Computed values

| compound | symmetry | method | CV,m at 50 K [J/(mol K)] | CV,m at 100 K [J/(mol K)] | CV,m at 200 K [J/(mol K)] | CV,m at 298 K [J/(mol K)] | CV,m at 600 K [J/(mol K)] | CV,m at 1000 K [J/(mol K)] | measured |
|---|---|---|---|---|---|---|---|---|---|
| La2CaF8 | No. 12 | DFT (r2SCAN) | 46 | 125 | 213 | 243 | 266 | 272 | - |
| Nb2Se | No. 12 | DFT (r2SCAN) | 17.1 | 45.9 | 65.4 | 70.5 | 73.8 | 74.4 | - |
| Sr2BN2Cl | No. 62 | DFT (r2SCAN) | 31.8 | 70.2 | 103.8 | 118.2 | 135.6 | 143.4 | - |
| Sc2MnSe4 | No. 227 | DFT (r2SCAN) | 53.9 | 114.1 | 154.7 | 165.2 | 172.2 | 173.6 | - |
| LaCrSeO6 | P-31c | r2SCAN+U | 24.3 | 59.4 | 123.3 | 162.9 | 205.2 | 216.9 | - |
| Ir2S3 | No. 167 | DFT (r2SCAN) | 17.5 | 47.0 | 88.5 | 105.5 | 119.5 | 123.0 | Ir2S3 (Pbcn): heat capacity = 26.122 cal/(mol K) (298 K) |
| SnHgTl2Se4 | No. 121 | r2SCAN+rVV10 | 119.2 | 164.8 | 188.8 | 194.4 | 198.4 | 199.2 | - |
| K3HoP2O8 | No. 11 | DFT (r2SCAN) | 55 | 133 | 210 | 252 | 311 | 333 | - |
| CrScTeO6 | No. 163 | r2SCAN+U | 12.6 | 48.6 | 117.9 | 160.2 | 204.3 | 216.9 | - |
| Co2Y5O12 | No. 1 | r2SCAN+U | 34 | 125 | 281 | 363 | 441 | 462 | - |
| MgKSb | No. 129 | r2SCAN+rVV10 | 29.4 | 53.7 | 68.1 | 71.7 | 74.1 | 74.4 | - |
| AlCl3 | No. 12 | r2SCAN+rVV10 | 18.0 | 46.8 | 77.6 | 88.4 | 96.8 | 98.8 | heat capacity = 91.1 J/(mol K) (single crystal, 298 K) |
| FeNiCuF6 | No. 102 | r2SCAN+U | 32.4 | 93.6 | 165.6 | 193.5 | 216.0 | 221.4 | - |
| HgCu2GeTe3S | No. 8 | r2SCAN+rVV10 | 85.6 | 144.0 | 180.8 | 190.4 | 197.6 | 198.4 | - |
| Sn2Lu2O7 | No. 227 | DFT (r2SCAN) | 41 | 96 | 172 | 212 | 255 | 267 | heat capacity = 212.4 J/(mol K) (powder, 298.15 K, adiabatic calorimetry) |
| CoAgF5 | No. 15 | r2SCAN+U | 35.7 | 79.8 | 128.1 | 149.1 | 167.3 | 172.2 | - |